cadmium thallium antimonide (CdTlSb) [#62]
functional: r2SCAN+rVV10
threshold photon energy ħω_ib for interband absorption: 0.52 eV
solar absorptance at zero transmittance: 42 %
fraction of daylight transmitted by a 10-nm-thick film: 11 %
width of the energy range where the principal components of Re ε differ in sign: 0.00 eV
average interband contribution to Im(ε) in the 800–2500 nm range: 21

TaS5 [P21/m], (012) surface
functional: r2SCAN+rVV10
surface energy: 0.16 J/m²

C4H2N2O2STl2 [#14]
functional: r2SCAN+rVV10
mean atoms-in-molecules (AIM) basin volume for Tl: 28.4 Å3
mean atoms-in-molecules (AIM) basin volume for C: 7.6 Å3
mean atoms-in-molecules (AIM) basin volume for O: 15.5 Å3
mean atoms-in-molecules (AIM) basin volume for N: 13.7 Å3
mean atoms-in-molecules (AIM) basin volume for H: 4.2 Å3
mean atoms-in-molecules (AIM) basin volume for S: 24.8 Å3

Zn5MgSe4Te2 [#157]
functional: DFT-r2SCAN
harmonic mean of the directional hole effective masses: 0.326 m₀

TlCu3Se2 [C2/m]
functional: DFT-r2SCAN
n(Tl 6s) per atom summed over filled states: 1.9
Tl 6s-band center vs. VBM (occupied states): -5.70 eV
n(Tl 6p) per atom summed over filled states: 1.0
n(Cu 3d) per atom summed over filled states: 9.8
Cu 3d-band center vs. VBM (occupied states): -2.70 eV
n(Se 4p) per atom summed over filled states: 4.8

P63/m Si3N4(10-10) on P-3m1 SrMg2Sb2(10-11)
functional: r2SCAN+rVV10 with HSE06 band edges
valence-band edge of Si3N4 above that of SrMg2Sb2: -2.28 eV
conduction-band edge of Si3N4 above that of SrMg2Sb2: 2.21 eV

rubidium mercury manganese chloride (Rb2HgMnCl6) [#225]
functional: DFT-HSE06
largest magnitude of the magnetisation integrated over one Mn-centred atomic sphere: 4.44 μ_B

I4_1/amd tantalum borate (110) covered by Fm-3m lithium fluoride (100)
functional: r2SCAN+rVV10
work of separation per unit area: 0.548 J/m²
shortest interfacial contact distance: 1.92 Å
dipole potential step across the interface: -1.98 eV

Sb3O2F5 [#13]
functional: r2SCAN+rVV10
n(F 2p) per atom summed over filled states: 5.6
F 2p-band center vs. VBM (occupied states): -3.76 eV

Eu3IrO7 [Cmcm]
functional: DFT-r2SCAN
Eu 5d PDOS at EF (states/eV/Eu atom): 0.047
Eu 4f PDOS at EF (states/eV/Eu atom): 1.38
Ir 5d PDOS at EF (states/eV/Ir atom): 0.83
O 2p PDOS at EF (states/eV/O atom): 0.17

manganese iridium germanide (Mn3IrGe) [#198], dilute B-on-Ge substitution (BGe)
functional: DFT-r2SCAN
enthalpy of solution at saturation: 1.51 eV
ΔV on adding the solute: -9.5 Å³ per solute atom

intermetallic CuAu4ZnAl2 [#166]
functional: DFT-r2SCAN
n(Cu 3d) per atom summed over filled states: 9.8
mean energy of the filled copper 3d states measured from the Fermi level: -2.89 eV
n(Au 5d) per atom summed over filled states: 9.7
mean energy of the filled gold 5d states measured from the Fermi level: -5.65 eV
n(Zn 3d) per atom summed over filled states: 10
mean energy of the filled zinc 3d states measured from the Fermi level: -8.21 eV

C6H22N2O6P2 [P21/c]
functional: DFT-r2SCAN
r²SCAN energy gap without spin-orbit interaction: 7.08 eV

Ti2MoVN4 [P3m1], on the lattice of Cr2MoVN4
functional: PBEsol+DMFT
calculated energy band gap: 0.00 eV

silver aluminate (AgAlO2) [#194], +1% equibiaxial strain in (0001)
functional: DFT-r2SCAN
remark: without LO-TO splitting
highest optical phonon frequency at Γ: 795 1/cm
observed: unstrained AgAlO2 (3-layer polytype, R-3m): highest zone-centre phonon = 711 cm⁻¹ (powder, Raman)

wurtzite AlN [P63mc], Si on Al's site next to Y on Al's site
functional: DFT-HSE06
trap level Et − Ev (+1/0): 5.23 eV
trap depth Ec − Et (+1/0): 0.37 eV
trap level Et − Ev (0/-1): 5.38 eV
trap depth Ec − Et (0/-1): 0.21 eV

manganese boride (Mn3B) [#63]
functional: DFT-r2SCAN
calculated density: 6.77 g/cm^3
E_hull (compound itself excluded from the hull): 18 meV per atom
cohesive energy per atom: 4.19 eV atom⁻¹
N(EF): 0.23 per eV per atom

AlNaSiO4 [#29], B-on-Si substitution (BSi), site 4a: 0.22 0.05 0.37
functional: r2SCAN with HSE06 band edges
remark: further charges may be stable
spectral width of the emission at T = 300 K (e⁻ capture, initial q = 0): 0.92 eV

rubidium gold selenide (RbAuSe) [#63], (100) slab, 13.5 Å thick film
functional: r2SCAN+D3(BJ)+SOC
surface electron affinity χ: 2.33 eV

cadmium silicon phosphide (CdSiP2) [#122], -0.75% equibiaxial strain in (001)
functional: TASK
calculated energy band gap: 2.19 eV
observed: unstrained CdSiP2 (I-42d): band gap = 2.2 eV

intermetallic Dy4FeGa12 [#229]
functional: DFT-r2SCAN
enthalpy of formation: -0.57 eV atom⁻¹

Cu2ZrIn [Fm-3m], (100) surface, ending in 2 Cu over ZrIn and, on the other side, ending in ZrIn over 2 Cu
functional: DFT-r2SCAN
avg. surface energy γs: 1.74 J/m²
directionally averaged mean tensile surface stress f: 2.6 N/m

copper gallium aluminum sulfide (Cu2GaAlS4) [#82]
functional: DFT-r2SCAN
average electron effective mass: 0.24 m₀

La6Ge2Te3Se [#12], (100) slab, outermost layer La, subsurface LaGeTe
functional: r2SCAN+rVV10
surface energy: 0.77 J/m²

SnZn2GeP4 [#82], (101) slab, outermost layer P, subsurface Zn, P and Ge
functional: DFT-r2SCAN
work function Φ: 5.24 eV

C11H14N4 [#2]
functional: r2SCAN+rVV10
energy above the convex hull: 170 meV per atom
cohesive energy per atom: 4.77 eV atom⁻¹
calculated density: 1.37 g/cm^3

barium vanadium selenide (Ba2VSe4) [#11], temperature: 600 K
functional: r2SCAN+rVV10
median MFP of heat-carrying phonons: 5.6 nm
median group velocity of heat-carrying phonons: 1.7 km s⁻¹
median phonon lifetime (heat-carrying modes): 3.0 ps

NaLi2C2O6 [#2]
functional: DFT-HSE06
calculated band gap in one spin channel: 8.05 eV

Hg4S3Se [I4/mmm]
functional: PET-MAD-S 1.6 (machine-learned potential)
K0: 68 GPa

Bi3Sb2I5F10 [#2]
functional: r2SCAN+D4
calculated density: 6.21 g/cm^3
E_hull (compound itself excluded from the hull): 44 meV per atom

barium indium oxide (Ba3In4O9) [#155]
functional: DFT-r2SCAN
separation between the STH level and the top of the valence band: 1.48 eV
self-trapping energy of the hole polaron: 0.64 eV
depth of the self-trapped hole level on O: 1.48 eV

Y2Zn5Ge [Cmcm]
functional: DFT-r2SCAN
width of the energy range where the principal components of Re ε differ in sign: 0.00 eV
average interband contribution to Im(ε) in the 800–2500 nm range: 36